DFT results

1. CeNi2 [Fd-3m]: r2SCAN energy above the hull (EAH) 35 meV/atom, cohesion energy 4.74 eV atom⁻¹, electronic density of states at the Fermi level N(E_F) 1.44 per eV per atom, γ_bare 10.20 mJ/(mol K²), mass per unit volume 9.47 g cm⁻³ [experiment: Sommerfeld coefficient 30 mJ/(mol K²) (Laves, extrapolated from above 6.2 K anomaly)]
2. RuV5W4 [P4/mmm]: r2SCAN energy above the hull (EAH) 32 meV/atom, cohesion energy 6.31 eV atom⁻¹, electronic density of states at the Fermi level N(E_F) 0.50 per eV per atom, γ_bare 11.8 mJ/(mol K²), mass per unit volume 12.75 g cm⁻³, E_form (SOC) -0.154 eV atom⁻¹
3. Bi2LaLi4 [P42/mnm]: r2SCAN energy above the hull (EAH) 30 meV/atom, cohesion energy 2.84 eV atom⁻¹, electronic density of states at the Fermi level N(E_F) 0.30 per eV per atom, γ_bare 4.97 mJ/(mol K²), mass per unit volume 5.85 g cm⁻³, E_form (SOC) -0.711 eV atom⁻¹
4. BaAu3Si [R3m]: r2SCAN energy above the hull (EAH) 0.0 meV/atom, cohesion energy 4.00 eV atom⁻¹, electronic density of states at the Fermi level N(E_F) 0.29 per eV per atom, γ_bare 3.35 mJ/(mol K²), mass per unit volume 10.77 g cm⁻³, E_form (SOC) -0.610 eV atom⁻¹
5. KLiS [P4/nmm]: r2SCAN entropy of lattice vibrations at 50 K 6.9 J/(mol K), entropy of lattice vibrations at 100 K 25.8 J/(mol K), entropy of lattice vibrations at 200 K 61.2 J/(mol K), entropy of lattice vibrations at 298 K 86.7 J/(mol K), entropy of lattice vibrations at 600 K 136.5 J/(mol K), entropy of lattice vibrations at 1000 K 174.0 J/(mol K)
6. TiTaCr2C4 [R-3m], on the lattice of ZrTaCr2C4: PBEsol+DMFT coefficient of the T-linear term in the electronic heat capacity 33.064 mJ/(mol K²)
7. beta-gallium oxyhydroxide (GaO(OH)) [Pmn21]: r2SCAN isochoric heat capacity C_V at T = 50 K 4.8 J/(mol K), isochoric heat capacity C_V at T = 100 K 18.4 J/(mol K), isochoric heat capacity C_V at T = 200 K 43.2 J/(mol K), isochoric heat capacity C_V at T = 298 K 57.6 J/(mol K), isochoric heat capacity C_V at T = 600 K 78.0 J/(mol K), isochoric heat capacity C_V at T = 1000 K 88.0 J/(mol K)
8. ordered Al0.5In0.5N [P-4m2]: r2SCAN mean coefficient of linear thermal expansion at T = 300 K 3.475 ppm/K, Grüneisen γ(300 K) 0.804, heat capacity C_p at 300 K 34.76 J/(mol K), S_298.15 31.72 J/(mol K)
9. EuF8LiU [I-4]: r2SCAN+U energy above the hull (EAH) 46 meV/atom, electronic density of states at the Fermi level N(E_F) 0.93 per eV per atom, γ_bare 24.2 mJ/(mol K²), mass per unit volume 5.82 g cm⁻³, electronic density of states N(E_F) with SO coupling 0.95 per eV per atom
10. Al2Sr3Zn7 [R-3m]: r2SCAN energy above the hull (EAH) 83 meV/atom, cohesion energy 2.11 eV atom⁻¹, electronic density of states at the Fermi level N(E_F) 0.39 per eV per atom, γ_bare 11.0 mJ/(mol K²), mass per unit volume 5.23 g cm⁻³
11. GaIn10Sn4 [I4/m]: r2SCAN cohesion energy 2.61 eV atom⁻¹, electronic density of states at the Fermi level N(E_F) 0.26 per eV per atom, γ_bare 9.2 mJ/(mol K²), mass per unit volume 6.32 g cm⁻³, E_form (SOC) 0.048 eV atom⁻¹
12. Mo2TaW [P4/mmm]: PET-OMAD-S (machine-learned potential) lowest zone-centre optic mode frequency (negative when imaginary) 108.6 cm^-1, mean coefficient of linear thermal expansion at T = 300 K 5.470 ppm/K, CTE perpendicular to c at 300 K 5.401 ppm/K, c-axis coefficient of thermal expansion (CTE) at 300 K 5.609 ppm/K, Grüneisen γ(300 K) 1.659, heat capacity C_p at 300 K 94.60 J/(mol K)
13. Cu2SiSr [R-3m]: r2SCAN energy above the hull (EAH) 6 meV/atom, cohesion energy 3.88 eV atom⁻¹, electronic density of states at the Fermi level N(E_F) 0.30 per eV per atom, γ_bare 2.84 mJ/(mol K²), mass per unit volume 5.16 g cm⁻³
14. MoSi4W2Zr [C2/m]: PBEsol+DMFT coefficient of the T-linear term in the electronic heat capacity 9.768 mJ/(mol K²)
15. B2C2Y [I4/mcm]: PBEsol lowest zone-centre optic mode frequency (negative when imaginary) 162.7 cm^-1, mean coefficient of linear thermal expansion at T = 300 K 6.089 ppm/K, Grüneisen γ(300 K) 1.225, heat capacity C_p at 300 K 72.20 J/(mol K), S_298.15 61.60 J/(mol K)
16. alpha-zirconium monosilicide (ZrSi): PET-MAD, by thermodynamic integration melting point predicted by a universal machine-learning interatomic potential 2677 K, melting enthalpy ΔH_m from a foundation-model potential 95.6 kJ/mol, relative volume change upon melting from a universal machine-learning interatomic potential 8.7 % [experiment: ZrSi (phase not stated): melting point 2150 °C, or 2423 K]
17. Y3Co4Al4 [I-43m]: r2SCAN energy above the hull (EAH) 67 meV/atom, cohesion energy 4.49 eV atom⁻¹, electronic density of states at the Fermi level N(E_F) 0.71 per eV per atom, γ_bare 18.3 mJ/(mol K²), mass per unit volume 5.25 g cm⁻³
18. inverse perovskite Ba3PbO [Pm-3m]: PBEsol lowest zone-centre optic mode frequency (negative when imaginary) 40.76 cm^-1, mean coefficient of linear thermal expansion at T = 300 K 15.76 ppm/K, Grüneisen γ(300 K) 1.499, heat capacity C_p at 300 K 123.85 J/(mol K), S_298.15 246.35 J/(mol K)
19. ScSe8Ti4 [C2]: r2SCAN, quasi-harmonic to first order, at constant pressure, with the electrons' part, if any C_P (r²SCAN, T = 300 K) 311 J/(mol K)
20. NbSe5W [P21/m]: r2SCAN+rVV10 energy above the hull (EAH) 62 meV/atom, cohesion energy 4.76 eV atom⁻¹, electronic density of states at the Fermi level N(E_F) 0.17 per eV per atom, γ_bare 2.80 mJ/(mol K²), mass per unit volume 7.24 g cm⁻³, E_form (SOC) -0.651 eV atom⁻¹
21. Rh2Si [Fm-3m]: r2SCAN energy above the hull (EAH) 0.0 meV/atom, cohesion energy 5.93 eV atom⁻¹, electronic density of states at the Fermi level N(E_F) 0.58 per eV per atom, γ_bare 4.11 mJ/(mol K²), mass per unit volume 8.98 g cm⁻³ [experiment: Rh2Si (PbCl2 type, Pnma): density 9.899 g/cm³ (X-ray density)]
22. Ag2MnS6Sb2 [C2/m]: r2SCAN energy above the hull (EAH) 56 meV/atom, cohesion energy 3.24 eV atom⁻¹, electronic density of states at the Fermi level N(E_F) 0.34 per eV per atom, γ_bare 8.8 mJ/(mol K²), mass per unit volume 5.06 g cm⁻³, E_form (SOC) -0.343 eV atom⁻¹
23. Si2Ta2V [P4/mbm]: PBEsol+DMFT coefficient of the T-linear term in the electronic heat capacity 10.740 mJ/(mol K²)
24. Cu2GaF6 [Pnnm]: r2SCAN isochoric heat capacity C_V at T = 50 K 45.0 J/(mol K), isochoric heat capacity C_V at T = 100 K 102.6 J/(mol K), isochoric heat capacity C_V at T = 200 K 168.3 J/(mol K), isochoric heat capacity C_V at T = 298 K 194.4 J/(mol K), isochoric heat capacity C_V at T = 600 K 216.0 J/(mol K), isochoric heat capacity C_V at T = 1000 K 221.4 J/(mol K)
25. AsHfMn2P [Pmmn], 2 + 2 superlattice: PBEsol+DMFT coefficient of the T-linear term in the electronic heat capacity 12.825 mJ/(mol K²)
26. RuTe2Zr6 [P-62m]: r2SCAN energy above the hull (EAH) 1 meV/atom, cohesion energy 5.66 eV atom⁻¹, electronic density of states at the Fermi level N(E_F) 0.67 per eV per atom, γ_bare 14.22 mJ/(mol K²), mass per unit volume 7.69 g cm⁻³, E_form (SOC) -0.658 eV atom⁻¹
27. Nb2Ru3Sn2 [R3m]: r2SCAN isochoric heat capacity C_V at T = 50 K 37.8 J/(mol K), isochoric heat capacity C_V at T = 100 K 105.0 J/(mol K), isochoric heat capacity C_V at T = 200 K 151.9 J/(mol K), isochoric heat capacity C_V at T = 298 K 163.8 J/(mol K), isochoric heat capacity C_V at T = 600 K 171.5 J/(mol K), isochoric heat capacity C_V at T = 1000 K 173.6 J/(mol K)
28. CoPtSi2Sr2 [P-4m2]: PBEsol+DMFT coefficient of the T-linear term in the electronic heat capacity 9.480 mJ/(mol K²)
29. Mg3Pd4 [R-3]: r2SCAN energy above the hull (EAH) 8 meV/atom, cohesion energy 3.74 eV atom⁻¹, electronic density of states at the Fermi level N(E_F) 0.38 per eV per atom, γ_bare 6.16 mJ/(mol K²), mass per unit volume 7.64 g cm⁻³
30. As2MoTa [Imm2], +1% biaxial strain in the (100) plane: PBEsol+DMFT coefficient of the T-linear term in the electronic heat capacity 3.624 mJ/(mol K²)
31. a-W45Ta23B32 (at.%): r2SCAN (remark: a learned potential made the glass) vibrational entropy at 300 K 3.34 k_B per atom, ZPVE 50.4 meV/atom
32. zirconium ditelluride (ZrTe2) [C2/m]: r2SCAN+rVV10 energy above the hull (EAH) 80 meV/atom, cohesion energy 4.64 eV atom⁻¹, electronic density of states at the Fermi level N(E_F) 0.08 per eV per atom, γ_bare 0.57 mJ/(mol K²), mass per unit volume 6.17 g cm⁻³, E_form (SOC) -0.972 eV atom⁻¹ [experiment: ZrTe2 (P-3m1): cohesive energy 4.58 eV per atom (heats of formation), density 6.38 g/cm³, formation enthalpy -294.1 kJ/mol (powder, 298.15 K, fluorine combustion calorimetry)]